Experiment gives Ni3Fe (Pm-3m) a volume of 11.14 Å³/atom (diffraction). We ran GGA-PBEsol on L12 Ni3Fe and found that its mean atomic volume is 10.6 Å³ per atom. We ran r2SCAN+SOC on Y4N3 (I4/mmm) and found that its mean atomic volume is 17.0 Å³ per atom. When Ge3SiTe5 (P2_1/c) is calculated with r2SCAN+rVV10, the mean atomic volume is 30.5 Å³ per atom. When LaAuS2 (Pc) is calculated with r2SCAN+rVV10, the mean atomic volume is 27.8 Å³ per atom. When Pb2Cd3SnS6 (P3m1) is calculated with GGA-PBEsol, the mean atomic volume is 22.2 Å³ per atom. When HfZr4Zn3 (P4/mmm) is calculated with GGA-PBEsol, the mean atomic volume is 18.9 Å³ per atom. When Ba2YPuO6 (I4/m) is calculated with r2SCAN+U, the mean atomic volume is 16.3 Å³ per atom. When Cu2ZnGeSTe3 (Amm2) (at 6 GPa) is calculated with WC, the mean atomic volume is 23.1 Å³ per atom. When chromium sulfide chloride (Pmmn) is calculated with r2SCAN+rVV10, the mean atomic volume is 19.9 Å³ per atom. We ran HSE on NaLaVO4 (P4/nmm) (-0.75% uniaxial strain along [001]) (remark: not the ground state) and found that its mean atomic volume is 12.7 Å³ per atom. When CuCoCr2Te6 (R3m) is calculated with r2SCAN+rVV10, the mean atomic volume is 24.1 Å³ per atom. We ran GGA-PBEsol on CoNiV2As4 (P-3m1) and found that its mean atomic volume is 14.2 Å³ per atom. When C2H9N9O (P-1) is calculated with r2SCAN+rVV10, the mean atomic volume is 8.1 Å³ per atom. When LaCo2Sn2 (C2/m) is calculated with r²SCAN, the mean atomic volume is 21.1 Å³ per atom. We ran OFR2 on Al3BAs3Sb (P3m1) and found that its mean atomic volume is 22.0 Å³ per atom. Measurements on CaAgVO4 (Pnma) find a volume of 13.83 Å³/atom (diffraction). When CaAgVO4 (P2_1/m) is calculated with r²SCAN, the mean atomic volume is 17.4 Å³ per atom.